Calculated properties

When L12 ScAl3 (space group Pm-3m) is calculated with HSE06+D3, the energy of formation is -0.5 eV/atom. In experiments on it, the formation enthalpy is -174 kJ/mol, or -0.451 eV/atom (L12 ordered cubic, 300 K).
When monoclinic HfZr5C4N2 (space group C2/m) is calculated with SevenNet-l3i5 (machine-learned potential), the energy of formation is -1.2 eV/atom.
When wurtzite MgSe (space group P6_3mc) is calculated with r2SCAN+rVV10, the energy of formation is -1.5 eV/atom. When MgSe (phase not stated) is measured, the formation enthalpy is -65.2 kcal/mol (298 K).
We ran r2SCAN on monoclinic Be3Zn3P4 (space group Pm) and found that its energy of formation is -0.3 eV/atom.
When monoclinic Ce3Pr2TbN6 (space group C2/m) is calculated with r2SCAN, the energy of formation is -1.7 eV/atom.
When orthorhombic W2O3(PO4)2 (space group Pnma) is calculated with r2SCAN, the energy of formation is -2.3 eV/atom.
When α-GeSe (space group Pnma) is calculated with optB86b-vdW, the energy of formation is -0.2 eV/atom. In experiments on it, the formation enthalpy is -50.3 kJ/mol (298.15 K).
When hexagonal Sc4P3Te (space group P6_3/mmc) is calculated with r2SCAN+rVV10, the energy of formation is -1.7 eV/atom.